Task: estimate the r2SCAN+U result for RbCeNiF6 (P-31c).
Answer: energy above the convex hull 132 meV/atom and density ρ 3.84 g/cm^3

Q: What does DFT (r2SCAN) give for K2ZnGeO4 (Pca21)?
A: The energy above the convex hull is 0.0 meV/atom, the crystal binding energy relative to isolated atoms is 4.18 eV/atom and the density ρ is 3.84 g/cm^3.

Task: estimate the DFT (r2SCAN) result for Ce2ThO6 (Immm).
Answer: energy above the convex hull 7 meV/atom, crystal binding energy relative to isolated atoms 7.31 eV/atom, density ρ 8.12 g/cm^3 and E_form (SOC) -3.873 eV/atom

Task: estimate the r2SCAN+U result for Sm2CoScO6 (P21/c) (remark: 4f levels left out).
Answer: energy above the convex hull 1 meV/atom and density ρ 7.20 g/cm^3

Task: estimate the r2SCAN+rVV10 result for HfCl2F2 (P2/c).
Answer: energy above the convex hull 92 meV/atom, crystal binding energy relative to isolated atoms 5.27 eV/atom, density ρ 4.27 g/cm^3 and E_form (SOC) -3.048 eV/atom

Task: estimate the r2SCAN+U result for Ni(NO3)2 (nickel nitrate) (Pmn21).
Answer: energy above the convex hull 26 meV/atom and density ρ 2.62 g/cm^3

Task: estimate the r2SCAN+rVV10 result for RaCuScSe3 (Cmcm).
Answer: energy above the convex hull 0.0 meV/atom, crystal binding energy relative to isolated atoms 4.73 eV/atom, density ρ 6.43 g/cm^3 and E_form (SOC) -1.705 eV/atom

Task: estimate the r2SCAN+rVV10 result for Sr3SnSe4 (Pmm2).
Answer: energy above the convex hull 20 meV/atom, crystal binding energy relative to isolated atoms 4.40 eV/atom, density ρ 4.85 g/cm^3 and E_form (SOC) -1.887 eV/atom

Task: estimate the DFT (r2SCAN) result for CaIn2F8 (C2/m).
Answer: energy above the convex hull 31 meV/atom, crystal binding energy relative to isolated atoms 4.43 eV/atom and density ρ 5.49 g/cm^3

Q: What does r2SCAN+rVV10 give for C18H10N2S2 (Pmn21)?
A: The energy above the convex hull is 228 meV/atom, the crystal binding energy relative to isolated atoms is 5.48 eV/atom and the density ρ is 1.59 g/cm^3.

Task: estimate the r2SCAN+U result for SrMnF6 (P-31c).
Answer: energy above the convex hull 31 meV/atom and density ρ 3.68 g/cm^3
As measured, SrMnF6 (BaGeF6 type, R-3m) has a density of 4.43 g/cm³ (powder, X-ray density).

Q: What does r2SCAN+rVV10 give for Ga2PoSe4 (I4/m)?
A: The energy above the convex hull is 0.0 meV/atom, the crystal binding energy relative to isolated atoms is 3.31 eV/atom, the density ρ is 5.96 g/cm^3 and the E_form (SOC) is -0.558 eV/atom.

Task: estimate the r2SCAN+rVV10 result for Cs2CuCrS4 (C2/c).
Answer: energy above the convex hull 7 meV/atom, crystal binding energy relative to isolated atoms 3.74 eV/atom and density ρ 3.83 g/cm^3

Q: What does DFT (r2SCAN) give for GeO2 (C2221)?
A: The energy above the convex hull is 100 meV/atom, the crystal binding energy relative to isolated atoms is 4.90 eV/atom and the density ρ is 3.58 g/cm^3.
When GeO2 (amorphous, glass) is measured, the density is 3.65 g/cm³. When GeO2 (tetragonal, P42/mnm) is measured, the cohesive energy is 4.9919 eV per atom (0 K).

Q: What does DFT (r2SCAN) give for KMgAlH6 (P312)?
A: The energy above the convex hull is 17 meV/atom, the crystal binding energy relative to isolated atoms is 2.50 eV/atom and the density ρ is 1.36 g/cm^3.

Q: What does DFT (r2SCAN) give for Rb4SnO4 (P-1)?
A: The energy above the convex hull is 0.0 meV/atom, the crystal binding energy relative to isolated atoms is 3.58 eV/atom, the density ρ is 4.29 g/cm^3 and the E_form (SOC) is -1.621 eV/atom.

Q: What does DFT (r2SCAN) give for Pr2Hf2O5S2 (I4/mmm) (remark: 4f levels left out)?
A: The energy above the convex hull is 0.0 meV/atom, the density ρ is 6.75 g/cm^3 and the E_form (SOC) is -3.378 eV/atom.

Task: estimate the r2SCAN+rVV10 result for Tl4InCl5 (I4).
Answer: energy above the convex hull 43 meV/atom, crystal binding energy relative to isolated atoms 3.00 eV/atom, density ρ 5.97 g/cm^3 and E_form (SOC) -1.066 eV/atom

Task: estimate the r2SCAN+rVV10 result for Ba6Rh2AsI3 (C2/m).
Answer: energy above the convex hull 0.0 meV/atom, crystal binding energy relative to isolated atoms 3.92 eV/atom, density ρ 5.35 g/cm^3 and E_form (SOC) -1.214 eV/atom

Q: What does DFT (r2SCAN) give for Ba3BiRuIrO9 (Cc)?
A: The energy above the convex hull is 11 meV/atom, the crystal binding energy relative to isolated atoms is 5.12 eV/atom, the density ρ is 7.78 g/cm^3 and the E_form (SOC) is -1.938 eV/atom.

Task: estimate the r2SCAN+rVV10 result for C8H6Mn2O6S3 (P21/m).
Answer: energy above the convex hull 307 meV/atom, crystal binding energy relative to isolated atoms 4.89 eV/atom and density ρ 1.94 g/cm^3

Q: What does r2SCAN+rVV10 give for C14H14Cu2I2N4 (C2/c)?
A: The energy above the convex hull is 231 meV/atom, the crystal binding energy relative to isolated atoms is 4.77 eV/atom, the density ρ is 2.42 g/cm^3 and the E_form (SOC) is -0.015 eV/atom.

Q: What does r2SCAN+rVV10 give for BiTeI (P63mc)?
A: The energy above the convex hull is 0.0 meV/atom, the crystal binding energy relative to isolated atoms is 2.58 eV/atom, the density ρ is 6.67 g/cm^3 and the E_form (SOC) is -0.334 eV/atom.
In experiments on BiTeI (P3m1), the density is 6.91 g/cm³ and the formation enthalpy is -82.58 kJ/mol (298 K, EMF data of Aliev and Babanly 2008).

Q: What does r2SCAN+rVV10 give for NaSbBr4 (C2/c)?
A: The energy above the convex hull is 19 meV/atom, the crystal binding energy relative to isolated atoms is 2.67 eV/atom, the density ρ is 4.04 g/cm^3 and the E_form (SOC) is -1.016 eV/atom.